Li2SiN2 [Pna21] by hybrid DFT (HSE06) -> calculated band gap 5.71 eV
BeHgS$_{2}$ [R3m, no. 160] by DFT (PBE) -> mean electron effective mass 0.16 m_e
rocksalt potassium fluoride by DFT-LDA -> volume 17.3 Å³/atom; vs measured: volume = 19.11 Å³/atom (diffraction)
ordered Cd$_{0.5}$Hg$_{0.5}$Se [R3m, no. 160] by DFT (PBEsol) (remark: without LO-TO splitting) -> highest zone-center phonon frequency 181 cm-1
RbTi$_{2}$N$_{3}$ [P$\bar{3}$m1, no. 164] by DFT (r2SCAN) -> volume 12.3 Å³/atom
BaMn$_{2}$Ge$_{2}$ [I4/mmm, no. 139] by r²SCAN+rVV10 -> formation energy -0.51 eV/atom
KPaO$_{3}$ [Pnma, no. 62] by DFT (r2SCAN) -> electronic permittivity 4.13
cubic lithium antimonide, uniaxially strained by -2.25% along [111] by PBEsol+D3(BJ) -> energy relative to the unstrained cell 3.216 meV/atom, uniaxial stress, positive in tension -2.927 GPa
TmPtIn [P$\bar{6}$2m, no. 189] by DFT (r2SCAN) -> density 12.65 g/cm³, energy above competing phases -71 meV/atom, states at Fermi level 0.72 per eV per atom
TiIrAl [I4mm, no. 107] by DFT (r2SCAN) -> bulk modulus 179 GPa
La$_{2}$Ni$_{2}$I [C2/m, no. 12] by DFT (r2SCAN) -> volume 26.5 Å³/atom
Gd$_{4}$Ir$_{7}$Si$_{6}$ [Im$\bar{3}$m, no. 229] by DFT (PBE) -> calculated band gap 0.00 eV
hexagonal molybdenum ditelluride, isolated sheet, 1L by rev-vdW-DF2 -> cleavage energy 0.34 J/m2
MgBe2O3 [Cmc21] by DFT (r2SCAN) -> bulk modulus 186 GPa
chalcopyrite CuInS2 [I-42d] by r²SCAN+rVV10 -> density 4.81 g/cm³, energy above competing phases -33 meV/atom, cohesive energy 3.87 eV/atom; vs measured: density = 4.75 g/cm³ (chalcopyrite)
ordered HfNiSn$_{0.5}$Ge$_{0.5}$ [P$\bar{4}$m2, no. 115] by HSEsol -> calculated band gap 0.62 eV
CaSb2Br2 [R-3m] by hybrid DFT (HSE06) -> calculated band gap 1.96 eV
Hf$_{3}$F$_{11}$ [C2, no. 5] by DFT (r2SCAN) -> electronic permittivity 3.26, lowest optical vibration 31 cm⁻¹, highest vibration at Γ, with the longitudinal shift 681 cm⁻¹, largest principal Born charge of Hf 5.97 e, largest principal refractive index 1.89
BiSbSeTe$_{2}$, isolated sheet, bilayer, 180° twist, Te on top of Sb by PBE+D3(BJ) (remark: doubtful) -> electron affinity 4.39 eV
Li$_{2}$InSb [Fm$\bar{3}$m, no. 225] by DFT (r2SCAN) -> formation energy -0.44 eV/atom
Na$_{2}$Ti$_{3}$Cl$_{8}$ [R3m, no. 160] by DFT (PBE) -> density 2.72 g/cm³, energy above competing phases 51 meV/atom, cohesive energy 3.86 eV/atom
K$_{2}$CoVF$_{6}$ [Fm$\bar{3}$m, no. 225] by r²SCAN+U -> volume 13.8 Å³/atom
scandium tantalate (ScTaO$_{4}$) [I4$_{1}$/a, no. 88] by DFT (r2SCAN) -> calculated smallest direct gap 4.582 eV
PtCoO$_{2}$ delafossite, (0001) in-plane biaxial strain of +4.5%, no out-of-plane cell relaxation by DFT (r2SCAN) -> density of states within about 0.2 eV of the Fermi level 0.105 states/eV per atom, Drude plasma energy (mean over directions) 4.503 eV, Drude plasma energy (in the basal plane) 5.514 eV, resistivity times mean free path, ρλ (mean over directions) 23.75 10⁻¹⁶ Ω m², resistivity times mean free path, ρλ (in the basal plane) 15.84 10⁻¹⁶ Ω m², energy relative to the unstrained cell 63.16 meV/atom
ordered Ba$_{0.5}$Sr$_{0.5}$FeO$_{3}$ [R$\bar{3}$m, no. 166] by r²SCAN+U -> largest atomic moment 3.61 μB, magnetisation 0.46 T, size of the spin polarisation at Fermi level 100 %, lead of parallel spins over the best other order -24 meV per magnetic atom
γ-titanium aluminide [P4/mmm, no. 123], P = 4 GPa by DFT (PBE) -> lowest optical phonon at the zone centre (negative if imaginary) 275.4 cm⁻¹
K$_{2}$LiAlH$_{6}$ [Fm$\bar{3}$m, no. 225] by DFT (PBE) -> volume 12.0 Å³/atom
WAl$_{3}$B$_{8}$ [Cmmm, no. 65] by DFT (r2SCAN) -> net magnetic moment 0.00 μB/atom
In2AlN3 [P-3m1], +3% shear strain between [0001] and [11-20] by DFT (PBEsol) -> lowest optical phonon at the zone centre (negative if imaginary) 108.6 cm⁻¹, mean lattice thermal conductivity at 300 K 7.239 W/(m K), lattice thermal conductivity across the c axis at 300 K 7.301 W/(m K), lattice thermal conductivity along the c axis at 300 K 7.114 W/(m K), mean lattice thermal conductivity at 300 K with a single isotope of each element 7.243 W/(m K)
Be$_{3}$WN$_{4}$ [I$\bar{4}$2m, no. 121] by DFT (r2SCAN) -> lattice thermal conductivity in its best direction at 300 K by the Boltzmann equation in r2SCAN 54.27 W/(m K), free path beyond which half of the heat is carried at 300 K by the Boltzmann equation in r2SCAN 180.1 nm, mean lattice thermal conductivity with one isotope of each element at 300 K by the Boltzmann equation in r2SCAN 55.49 W/(m K), share of the heat-carrying phonons' scattering that is by four-phonon collisions at 300 K by the Boltzmann equation in r2SCAN 3 %
Li2InSi [F-43m] by DFT (r2SCAN) -> density 3.61 g/cm³, energy above competing phases 244 meV/atom, cohesive energy 2.60 eV/atom, states at Fermi level 0.63 per eV per atom
Na$_{2}$La$_{2}$Sb$_{2}$O [I4/mmm, no. 139] by r²SCAN+rVV10 -> net magnetic moment 0.00 μB/atom